{"compound": "orthorhombic Tl₄Br₃At", "space_group": "Cmmm, #65", "system": "thallium-site lead (next to 2 At and 4 Br), 1 in every 16 substituted", "method": "r2SCAN+rVV10", "remark": "doubtful: it includes the strain energy of another functional's geometry", "substitution energy [eV]": 1.30}
{"compound": "orthorhombic TaIrSi", "space_group": "Pnma, #62", "method": "HSE06 with spin–orbit coupling", "undoped conductivity over relaxation time (a, 300 K) [×10¹⁸ per Ω m s]": 62, "undoped conductivity over relaxation time (a, 600 K) [×10¹⁸ per Ω m s]": 61, "undoped conductivity over relaxation time (a, 900 K) [×10¹⁸ per Ω m s]": 61, "undoped conductivity over relaxation time (b, 300 K) [×10¹⁸ per Ω m s]": 85, "undoped conductivity over relaxation time (b, 600 K) [×10¹⁸ per Ω m s]": 88, "undoped conductivity over relaxation time (b, 900 K) [×10¹⁸ per Ω m s]": 93}
{"compound": "gamma-Ni₂SiO₄", "system": "biaxial ε_∥ = +1.5%, (111) plane", "measured": "Ni2SiO4 (Pnma): ordered moment = 2.08 μB (for Ni, the larger of two sites' moments, at 2 K, by neutron diffraction, on a powder)", "method": "r²SCAN", "largest spin moment on one atom [μB]": 1.685, "energy relative to the unstrained cell [meV/atom]": 4.925, "mean in-plane stress, positive in tension [GPa]": 5.581}
{"compound": "CoTiO3", "space_group": "R-3", "method": "r2SCAN+U", "nearest neighbours (Ti–O) [Å]": 1.88, "nearest neighbours (Co–O) [Å]": 2.05}
{"compound": "orthorhombic Y₅Rh₂Ir", "space_group": "Pbam, #55", "method": "r²SCAN", "unscreened plasma energy of free electrons [eV]": 2.39, "least unscreened plasma energy over polarisations [eV]": 2.24, "lowest plasmon [eV]": 11.54, "sunlight absorbed by an opaque piece [%]": 45, "daylight through a 10 nm film [%]": 27, "width of hyperbolic range [eV]": 0.00}
{"compound": "largely disordered CuTi on amorphous HfSiO4 with 4.5 O/nm² between them", "method": "r2SCAN with HSE06 band edges", "remark": "a learned potential made the glass; doubtful", "hole barrier [eV]": 4.621}
{"compound": "triclinic Cu₆MgOF₁₁", "space_group": "P1, #1", "method": "r2SCAN+U", "mean Bader charge (Cu) [e]": 1.29, "mean Bader charge (Mg) [e]": 1.80, "mean Bader charge (O) [e]": -1.11, "mean Bader charge (F) [e]": -0.76}
{"compound": "hexagonal Ca₂PdAl₃", "space_group": "P6₃/mmc, #194", "method": "r²SCAN", "bulk modulus [GPa]": 73}
{"compound": "tetragonal Zr₂Pt₂GaBi", "space_group": "I-42d, #122", "method": "r²SCAN", "rms displacement along one axis at 298 K (Zr) [Å]": 0.066, "rms displacement along one axis at 298 K (Pt) [Å]": 0.068, "rms displacement along one axis at 298 K (Ga) [Å]": 0.078, "rms displacement along one axis at 298 K (Bi) [Å]": 0.068}
{"compound": "Na2MgSnSe4", "space_group": "I-4", "method": "r2SCAN+D3(BJ)-ATM", "formation energy [eV/atom]": -1.06}
{"compound": "trigonal La₂Au₆In", "space_group": "P-3m1, #164", "method": "r²SCAN", "nearest neighbours (Au–In) [Å]": 2.77, "nearest neighbours (La–Au) [Å]": 3.23}
{"compound": "Ra3MnTa2O9", "space_group": "P-3m1", "method": "r2SCAN+U", "energy above hull [meV/atom]": 0.0, "density [g/cm³]": 9.39, "formation energy with spin-orbit coupling [eV/atom]": -3.166}